Calculations on K2MnS2 (space group Ibam) with r2SCAN+rVV10 yield a volume per atom of 26 Å3/atom. In experiments on K2MnS2 (Ibam), the volume is 27.06 Å³/atom (diffraction).

Calculations on FePt2Mn (space group Pmmm) with HISS (remark: not the ground state; doubtful: the cell isn't fully relaxed) yield a volume per atom of 15 Å3/atom.

Calculations on Na2Te2O5 (sodium ditellurite) (space group C2/c) with DFT-r2SCAN yield a volume per atom of 15 Å3/atom. As measured, it has a volume of 15.02 Å³/atom (diffraction).

Calculations on SrVF6 (space group R-3m) (+1% (11-20) biaxial strain) with r2SCANh yield a volume per atom of 13 Å3/atom.

Calculations on CaScAs (space group P4/nmm) with DFT-r2SCAN yield a volume per atom of 23 Å3/atom.

With MACE-MPA-0 (machine-learned potential), we obtain for Pb2LaTaO6 (space group C2/m) a volume per atom of 16 Å3/atom.

Calculations on Ni2PdSn2 (space group P3m1) (+0.5% (0001) biaxial strain) with DFT-r2SCAN yield a volume per atom of 16 Å3/atom.

With r2SCAN+rVV10, we obtain for BaYS2F (space group P4/mmm) a volume per atom of 25 Å3/atom.

With SevenNet-0+D3(BJ) (machine-learned potential), we obtain for In2Al3N5 (space group R3m) (+2% biaxial strain in the (0001) plane) a volume per atom of 13 Å3/atom.

Calculations on hcp indium metal (space group P63/mmc) with DFT-r2SCAN yield a volume per atom of 26 Å3/atom. Experiment gives In (I4/mmm) a volume of 26.02 Å³/atom (diffraction).

With DFT-r2SCAN, we obtain for In3Ga2P2Sb3 (space group C2) (-1.6% (010) biaxial strain) a volume per atom of 28 Å3/atom.

With MS1, we obtain for ordered CdS0.2Te0.8 (space group I-4m2) a volume per atom of 33 Å3/atom.

Calculations on Zr4SnC2Sb (space group P-6m2) with DFT-PBEsol yield a volume per atom of 18 Å3/atom.

With DFT-r2SCAN, we obtain for ScTiCo2 (space group Fm-3m) a volume per atom of 14 Å3/atom.

Calculations on CuPt-ordered In0.5Ga0.5P (space group R3m) (+1% (10-10) biaxial strain) with BEEF-vdW yield a volume per atom of 24 Å3/atom.

Calculations on Na3Sc2NpS6 (space group C2/m) with DFT-r2SCAN yield a volume per atom of 21 Å3/atom.

With TM, we obtain for ZrNbO4F (space group P2221) a volume per atom of 13 Å3/atom.

Calculations on Er(IO3)3·2H2O (space group P-1) with r2SCAN+rVV10 yield a volume per atom of 12 Å3/atom.

With DFT-r2SCAN, we obtain for Ba3In4Sn4 (space group Immm) a volume per atom of 33 Å3/atom.

With DFT-PBEsol, we obtain for monoclinic nickel tungsten oxide (+1.5% (100) biaxial strain) (remark: not the ground state) a volume per atom of 11 Å3/atom. In the lab, unstrained NiWO4 (P2/c) shows a volume of 10.65 Å³/atom (diffraction).

Calculations on MgScSbO5 (space group P-1) with r2SCAN+rVV10 yield a volume per atom of 12 Å3/atom.

Calculations on RbLaP2S6 (space group P21/c) with r2SCAN+rVV10 yield a volume per atom of 25 Å3/atom.

With SOGGA, we obtain for Mg2Pb2SnS5 (space group R3m) (under 1 GPa) a volume per atom of 21 Å3/atom.

Calculations on CsBi2F7 (space group Cmmm) with SOGGA yield a volume per atom of 19 Å3/atom.

With rev-vdW-DF2, we obtain for SrNdGaO4 (space group Pna21) a volume per atom of 13 Å3/atom.

With r2SCAN+D3, we obtain for BaLa2ZnO5 (space group I4/mcm) a volume per atom of 15 Å3/atom. Experiment gives BaLa2ZnO5 (I4/mcm) a volume of 15.37 Å³/atom (diffraction).

With DFT-PBEsol, we obtain for Ti2Pd (space group Fmmm) a volume per atom of 16 Å3/atom. Experiment gives Ti2Pd (I4/mmm) a volume of 16.00 Å³/atom (diffraction).

Calculations on CsLiIn2I8 (space group P-3) with r2SCAN+rVV10 yield a volume per atom of 41 Å3/atom.

With DFT-r2SCAN, we obtain for La4S3 (space group Cmmm) a volume per atom of 29 Å3/atom.

With r2SCAN+rVV10, we obtain for Rb2SiAs2 (space group Ibam) a volume per atom of 32 Å3/atom.

Calculations on YGe2 (space group Cm) with DFT-r2SCAN yield a volume per atom of 22 Å3/atom.

Calculations on MgSe (space group R3m) (-1.6% uniaxial strain along [1-100]) with DFT-PBEsol yield a volume per atom of 26 Å3/atom.